Calculated properties

Q: What does r²SCAN give for Zn2TiO4 (Imma)?
A: The bulk modulus is 177 GPa.
Experimentally, Zn2TiO4 (alloy, Fd-3m) has a bulk modulus of 162 GPa (synchrotron XRD in a diamond-anvil cell).